Calculated properties

compound  space group  case  functional  remark  result  expt.
Hf2ZrNiPd3As4  Pm  -  r2SCAN  -  average QTAIM charge of Hf 1.74 e; average QTAIM charge of Zr 1.66 e; average QTAIM charge of Ni -0.14 e; average QTAIM charge of Pd -0.53 e; average QTAIM charge of As -0.86 e  -
C8H10N14O4  P-1  -  r2SCAN+rVV10  -  dE_g/dP -190 meV/GPa; calculated hydrostatic deformation potential of the gap (dE_g/dlnV) 3.13 eV; calculated volume deformation potential of the minimum direct band gap 1.96 eV; bulk modulus 16.4 GPa  -
LiNbSeS  P-3m1  -  r2SCAN  -  principal component of the electric field gradient at the sulfur site -2.64 ×10²¹ V/m²; asymmetry parameter of the electric field gradient at S 0.00; S quadrupolar coupling constant CQ (absolute value) 4.42 MHz; position of the highest-frequency peak in the sulfur NQR spectrum 2.21 MHz  -
Pnma Pt2Ge3 (100)/F-43m TbNiSb (110) stack  -  -  r2SCAN+rVV10  this method failed a lab check: work of separation  work of separation 2.56 J m⁻²  -
BaVSbO6  P-31c  -  r2SCAN  -  calculated direct band gap 1.99 eV; calculated band gap in the presence of spin-orbit coupling 1.99 eV  -
Sc2AuS  Cmcm  -  r2SCAN  -  principal component of the electric field gradient at the sulfur site -2.06 ×10²¹ V/m²; asymmetry parameter of the electric field gradient at S 0.85; S quadrupolar coupling constant CQ (absolute value) 3.46 MHz; position of the highest-frequency peak in the sulfur NQR spectrum 1.93 MHz  -
zirconium ruthenium phosphide  Pnma  -  r2SCAN  -  single-axis rms displacement u_rms (Zr, 298 K) 0.063 Å; single-axis rms displacement u_rms (Ru, 298 K) 0.061 Å; single-axis rms displacement u_rms (P, 298 K) 0.065 Å  -
Tm5Ir2  C2/c  -  r2SCAN  -  worst-axis resistivity scaling figure of merit ρ0 × λ 40.9 ×10⁻¹⁶ Ω m²  -
Hf2ZrCu4Si4  Immm  -  r2SCAN  -  DOS(EF) 0.40 per eV per atom  -
TlYTe2  R-3m  -  r2SCAN  -  modulus of elasticity in shear 21 GPa; Young's modulus E 51 GPa  -
Ag5Co3F12  P-62m  -  HSE06  -  calculated energy band gap 0.0 eV  -
CdMn3Se2Te2  R3m  -  HISS  not the ground state  net magnetic moment μ 1.9 μB per atom  -
MnPd5  Amm2  neutral Mn-on-Pd antisite (site 3 of 3), 36-atom cell, Pd-rich  vdW-DF-cx  doubtful: it includes the strain energy of another functional's geometry  E_f 0.2 eV  -
LuMoO4  C2/c  at 600 K  r2SCAN+U  -  frequency ω at which the normalized cumulative κL of 100 nm grains reaches 50% 79 1/cm; frequency ω at which the normalized cumulative κL of 100 nm grains reaches 90% 441 1/cm  -
Ni2In-type CaH2  P63/mmc  started as P63/mmc  PBEsol+D3  -  average volume per atom 10 Å^3/atom  CaH2 (Pnma): volume 11.98 Å³/atom (diffraction)
Sr3In2P4  Pnnm  interstitial P  HSE06  -  (+/0) charge transition level above the VBM 0.48 eV; (+/0) charge transition level below the CBM 0.85 eV; (0/−) charge transition level above the VBM 0.90 eV; (0/−) charge transition level below the CBM 0.43 eV  -
Mg2SnGeN4  Pmn21  C atom occupying a N lattice site (CN), site 4b at 0.23 0.82 0.11  r2SCAN with HSE06 band edges  further charges may be stable  (0/−) charge transition level above the VBM 1.85 eV; (0/−) charge transition level below the CBM 0.88 eV  -
CuFeCoSnGe  Pmma  spins up-down-up-down  PBEsol  doubtful  energy relative to the FM-initialized state 42.01 meV per Fe atom  -
CdNpO2(TeO3)2  C2/m  -  r2SCAN+rVV10 shifted to the HSE06 gap  -  optical absorption edge at 1 μm⁻¹ (direct transitions only) 4.24 eV; calculated absorption threshold measured from the band-gap energy 0.90 eV; optical absorption edge at 10 μm⁻¹ (direct transitions only) 4.87 eV; coefficient of direct absorption for 589 nm light 0.00 per μm; η_max of an ideal 0.5 μm thick solar cell (direct transitions only) 0.0 %  -
PrAuIn  P-62m  -  r2SCAN  -  electrical resistivity along the a axis at 300 K 78 μΩ·cm; ρc(300 K) 28 μΩ·cm  -
HfGeSi  Cmcm  -  r2SCAN  -  reflectance at 450 nm 53 %; reflectance at 550 nm 52 %; reflectance at 633 nm 53 %; reflectance at 650 nm 53 %  -
Ga3Al2P2Sb3  R3m  -  PET-MAD-S 1.6 (machine-learned potential)  -  average volume per atom 25 Å^3/atom  -
Zr2Nb2C3As  P63/mmc  -  r2SCAN  -  net magnetic moment μ 0.0 μB per atom  -
Zr5AlSn2  I4/mcm  -  r2SCAN  -  net magnetic moment μ 0.1 μB per atom  -